Laboratory data

## LiTe3 (P-3c1, Z = 12, diffraction)
Measured results
cell volume V: 1404 Å³, or 29.25 Å³ per atom

## CaCu3Rh4O12 (Im-3, Z = 2)
Measured results
cell volume V: 404 Å³, or 10.10 Å³ per atom